compound; symmetry; system; measured; functional; remark; result
W2CuLi2O8; P-1, triclinic; -; ordered moment 0.65 μB (for Cu, at 1.5 K, by neutron diffraction, on a polycrystal); HSE; -; "largest atomic magnetic moment 0.77 μB; spontaneous magnetization 0.00 T; magnetic energy difference ΔE = E_other − E_FM (lowest-energy other order) -1 meV per magnetic atom"
Pt3MgB; C2, monoclinic; -; -; r²SCAN; -; "energy width ΔE of the hyperbolic window 0.00 eV; average interband contribution to Im(ε) in the 800–2500 nm range 42"
Sr2NiPt4Sb3; P-4m2; -; -; r²SCAN; -; "Ni 3d orbital occupancy per atom 8.8; Ni 3d-band center vs. E_F (occupied states) -1.75 eV; Pt 5d orbital occupancy per atom 9.2; Pt 5d-band center vs. E_F (occupied states) -3.53 eV; Sb 5s orbital occupancy per atom 1.6; Sb 5s-band center vs. E_F (occupied states) -10.25 eV"
IrY3Si3; C2/m, monoclinic; -; -; r²SCAN; -; "Y 4d contribution to N(E_F) in states per eV per Y atom 0.67; Ir 5d contribution to N(E_F) in states per eV per Ir atom 0.48; Si 3p contribution to N(E_F) in states per eV per Si atom 0.22"
PdZnKCl6; C2, monoclinic; -; -; r2SCAN+rVV10; -; average electron effective mass 15.00 m0
Ir2TiHfLi2Ge2; P-4m2, tetragonal; -; -; r2SCAN shifted to the HSE06 gap; -; "calculated optical absorption onset relative to E_g 0.63 eV; direct optical absorption onset E_onset at 10 μm⁻¹ 2.58 eV; coefficient of direct absorption for 589 nm light 0.00 per μm; ideal solar cell efficiency for a 0.5 μm thick absorber with direct absorption only 9.9 %"
Al4Mn3Fe; P4/mmm, tetragonal; -; -; PBEsol+DMFT; -; "max. long-lived d moment (PM state) 2.550 μB; largest instantaneous d-shell magnetic moment 2.951 μB"
B4NP2As; P3m1, trigonal; -; -; GFN1-xTB (tight binding); -; bulk modulus 190 GPa
RuV2Nb; Fm-3m, cubic; -; -; r²SCAN; -; "CIELAB lightness L* 85; CIELAB a* 0.00; b* -1; metric chroma C*_ab 1"
KAuN12; C2/c, monoclinic; -; -; r²SCAN; -; "calculated smallest direct band-gap energy E_g,dir 1.82 eV; calculated E_gap with SO coupling 1.75 eV"
BiCu3S3; P212121; -; BiCu3S3 (P212121): highest zone-centre phonon 331 cm⁻¹ (film, Raman); r²SCAN; without LO-TO splitting; highest phonon wavenumber at q = 0 (without LO–TO splitting) 346 cm^-1
Ga2CaTe4; I422, tetragonal; -; -; r2SCAN+rVV10 and r2SCAN; signs depend on the cell's orientation; piezoelectric strain coefficient d14 -1.4 pC/N
HfCa2S4; I4/mmm, tetragonal; -; -; HSE; -; calculated band gap 0.73 eV
Bi2Ge3Te6; R-3m; -; -; r2SCAN + SOC; The undoped crystal's own electrons and holes change the coefficient by 10 μV/K or more up to 10¹⁸ per cm³ at 300 K, up to 10²⁰ at 600 K and up to 10²⁰ at 900 K, and the second set's often at heavier doping and lower temperature too. Those values hang on the gap, and on giving electrons and holes the same relaxation time. r2SCAN usually makes a gap too narrow. HSE06 gives these bands a gap of 0.19 eV; "300 K thermoelectric power (TEP) without doping 154 uV/K; 600 K thermoelectric power (TEP) without doping 132 uV/K"
In3AuTi4; P4/mmm, tetragonal; on the lattice of Zr4AuIn3; -; HSE; -; DOS near E_F (about ±0.2 eV) 0.654 states/eV per atom
Th2InRb3Te6; C2/m, monoclinic; -; -; r2SCAN+rVV10; -; formation enthalpy -1.27 eV/atom
MoTmO4Cl; C2/m, monoclinic; electrons; -; HSE; -; "maximum S²σ/τ at room temperature 4.8 ×10¹⁰ W/(m K² s); maximum S²σ/τ at 600 K 12 ×10¹⁰ W/(m K² s); maximum S²σ/τ at 900 K 17 ×10¹⁰ W/(m K² s)"
NiCeC2; Amm2, orthorhombic; -; -; r²SCAN; -; mean atomic volume 13.2 Å³ per atom
C26H24CoF2N8O10; P-1; -; -; r2SCAN+rVV10; -; "energy above the convex hull 197 meV per atom; cohesive energy of the solid 5.07 eV/atom; crystallographic density D_x 1.79 g/cm^3"
In3CdAsSe4; R3m, rhombohedral; carriers: electrons; -; HSE06 with spin-orbit coupling where it matters, at 300 K; -; HSE06 electron DOS mass 0.16 m0
GaBaRbF6; P-31c, trigonal; -; -; r²SCAN; -; "Rb 4p orbital occupancy per atom 6.0; VBM-referenced center of mass of the occupied Rb 4p partial DOS -6.79 eV; Ba 5p orbital occupancy per atom 5.9; VBM-referenced center of mass of the occupied Ba 5p partial DOS -8.90 eV; Ga 4s orbital occupancy per atom 0.4; VBM-referenced center of mass of the occupied Ga 4s partial DOS -4.33 eV"
SnCd2SiAs4; I-4, tetragonal; antisite Si on the Sn sublattice (SiSn), in the growth that favours it most; -; r2SCAN+rVV10 with HSE06 band edges; -; formation energy at the VBM for charge state 0 0.13 eV
C2/m Y2Si2O7(110) on Amm2 BaTiO3(100); -; -; -; r2SCAN+rVV10 with HSE06 band edges; -; "valence-band edge of the film above that of the substrate -0.75 eV; conduction-band edge of the film above that of the substrate 2.35 eV"
C11H16N4O5; P21, monoclinic; -; -; r2SCAN+rVV10; -; a-axis electron effective mass 2.3 m0
chalcopyrite cadmium silicon arsenide; -; interstitial H atom (H_i); -; r2SCAN with HSE06 band edges; -; "charge-state transition level (+1/-1) referenced to the VBM 0.84 eV; charge-state transition level (+1/-1) under the CBM 0.59 eV"
AgBa2N; R3m, rhombohedral; -; -; PET-OMat-S (machine-learned potential); -; frequency of the lowest Γ-point optical mode (negative values denote imaginary frequencies) 49.18 cm^-1
MnBa2As2; Ibam, orthorhombic; -; -; r2SCAN+rVV10 shifted to the HSE06 gap; -; "long-wavelength refractive index 3.01; high-frequency dielectric constant 9.05; real part of the complex refractive index at 589 nm 3.56; long-wavelength refractive-index anisotropy 0.240; double refraction for 589 nm light 0.731; direct optical absorption onset E_onset at 1 μm⁻¹ 1.42 eV"
MgCu2Br4; I-42m, tetragonal; -; -; r2SCAN+rVV10; -; "energy above the convex hull 76 meV per atom; cohesive energy of the solid 3.15 eV/atom; crystallographic density D_x 4.42 g/cm^3"
RbMnSb; P4/nmm; -; -; r2SCAN + SOC; -; "anisotropy constant K 0.74 MJ/m³; MCA energy 0.43 meV per magnetic atom"
CoCa2F6; P21/c, monoclinic; -; -; r2SCAN+U; -; 46 component of the elastic stiffness tensor in Voigt notation 3.7 GPa
Be2HgKF8; C2/m, monoclinic; -; -; HSE; -; "calculated smallest direct band-gap energy E_g,dir 1.16 eV; calculated E_gap with SO coupling 1.14 eV"
EuRh3B2; P6/mmm; -; EuRh3B2 (phase not stated): saturation moment per atom 0.0933 μB (ground state); r²SCAN; -; magnetic moment 1.16 μB per atom